Simulation summary

Task: estimate the r2SCAN meta-GGA result for Al$_4$Pt$_3$NiY$_2$ (P$\bar{4}$m2, #115).
Answer: calculated bandgap 0.00 eV

Q: What does DFT-LDA give for Zn$_3$Mg$_2$O$_5$ (I$\bar{4}$m2, #119) (under 6 GPa)?
A: The calculated bandgap is 1.73 eV.
In experiments on Zn0.6Mg0.4O (alloy, wurtzite, P63mc), the optical gap is 4.35 eV (film, 298 K, approximate, excitonic absorption edge, barrier layers, optical transmittance).

Task: estimate the HSE06 hybrid DFT result for tetragonal CaTiO3 (I4/mcm).
Answer: calculated bandgap 3.84 eV
When CaTiO3 (Pnma) is measured, the band gap is 3.5 eV (approximate value).

Q: What does HSE06 hybrid DFT give for BaLa2ZnO5 (I4/mcm)?
A: The calculated bandgap is 4.67 eV.
In the lab, it shows an optical gap of 4.7 eV (roughly, from a Tauc plot for an indirect gap, at an unstated temperature, by diffuse reflectance, on a powder).

Q: What does HSE06 hybrid DFT give for orthorhombic potassium arsenate monobasic?
A: The calculated bandgap is 6.15 eV.

Task: estimate the HSE06 hybrid DFT result for Rb3Mn2F7 (I4/mmm).
Answer: calculated bandgap 5.17 eV

Q: What does GW (G0W0@r2SCAN) give for CoSnB$_2$O$_6$ (R$\bar{3}$, #148)?
A: The calculated bandgap is 4.28 eV.

Q: What does DD-r2SCANH with spin-orbit coupling give for Zn(IO3)(OH) (Cc)?
A: The calculated bandgap is 6.32 eV.

Q: What does HSE06 hybrid DFT give for NpRh$_2$Tl$_2$S$_6$ (C2/m, #12)?
A: The calculated bandgap is 1.44 eV.

Q: What does HSE06 hybrid DFT give for SnInCuSe$_4$ (Imma, #74)?
A: The calculated bandgap is 0.52 eV.
Measurements on SnInCuSe4 (tetragonal) find a band gap of 0.71 eV.

Q: What does TPSSh give for MgMnSe2 (P-4m2) (at 6 GPa)?
A: The calculated bandgap is 1.64 eV.

Task: estimate the GGA-PBEsol result for Pt$_3$S$_3$TeSe$_2$ (Cm, #8) (+1.6% (001) biaxial strain, out-of-plane dimension fixed).
Answer: calculated bandgap 0.00 eV

Q: What does HSEsol give for Pb$_3$Sn$_3$S$_2$Te$_4$ (Pm, #6)?
A: The calculated bandgap is 0.28 eV.

Task: estimate the vdW-DF-cx result for Sn$_4$SeS$_3$Te$_4$ (Cm, #8).
Answer: calculated bandgap 0.00 eV

Q: What does HSE06 hybrid DFT give for Rb2LiYCl6 (Fm-3m)?
A: The calculated bandgap is 6.35 eV.

Q: What does PBE0@PBE give for MgGe5O6 (P4mm) (at 3 GPa)?
A: The calculated bandgap is 2.08 eV.

Task: estimate the HSE06 hybrid DFT result for CaSn2O5 (Cmcm).
Answer: calculated bandgap 3.24 eV

Task: estimate the r2SCAN meta-GGA result for Ga$_2$In (I4/mmm, #139) (+3% uniaxial deformation along [100]).
Answer: calculated bandgap 0.00 eV

Task: estimate the HSE06 hybrid DFT result for Cd$_4$PtPd$_{15}$ (P4/mmm, #123).
Answer: calculated bandgap 0.00 eV

Task: estimate the HSE06+D3 result for BF$_2$ (P2$_1$/c, #14) (under 0.5 GPa).
Answer: calculated bandgap 6.81 eV

Q: What does HSE06 hybrid DFT give for CdHgS2 (P-4m2) (at 8 GPa)?
A: The calculated bandgap is 1.34 eV.

Q: What does r2SCAN meta-GGA give for fluorite-type plumbic oxide?
A: The calculated bandgap is 0.00 eV.
When PbO2 (β, P42/mnm) is measured, the optical gap is 1.7 eV.

Task: estimate the r2SCANh result for Pb2CdSn2S5 (R-3m) (+1.5% biaxial strain in the (0001) plane).
Answer: calculated bandgap 0.79 eV

Q: What does r2SCAN meta-GGA give for beta′-molybdic anhydride?
A: The calculated bandgap is 1.95 eV.
As measured, MoO3 (α) has a band gap of 3.0 eV (approximate, reported values vary from 2.7 to 3.2 eV).

Q: What does r2SCAN meta-GGA give for Y5AgZnBi (Fmmm)?
A: The calculated bandgap is 0.00 eV.

Task: estimate the HSE06 hybrid DFT result for FeBaF$_5$ (P2$_1$/c, #14).
Answer: calculated bandgap 5.12 eV

Task: estimate the GW (G0W0@PBE) result for C$_2$N$_2$S (Pbca, #61) ((100) plane strained biaxially by +2%).
Answer: calculated bandgap 6.88 eV

Task: estimate the HSE12s result for CuAg$_2$Mg (I4/mmm, #139) ((110) plane strained biaxially by +1.2%).
Answer: calculated bandgap 0.00 eV

Q: What does MS0 give for InAl2AsSb2 (Cm)?
A: The calculated bandgap is 0.23 eV.

Q: What does AM05 give for Al$_4$GaInP$_2$As$_4$ (Cm, #8)?
A: The calculated bandgap is 1.47 eV.

Q: What does r2SCAN+U give for V$_2$FeO$_6$ (P1, #1)?
A: The calculated bandgap is 0.74 eV.

Q: What does r2SCAN+U give for Ti$_2$PuBa$_3$O$_9$ (P$\bar{3}$m1, #164)?
A: The calculated bandgap is 1.89 eV.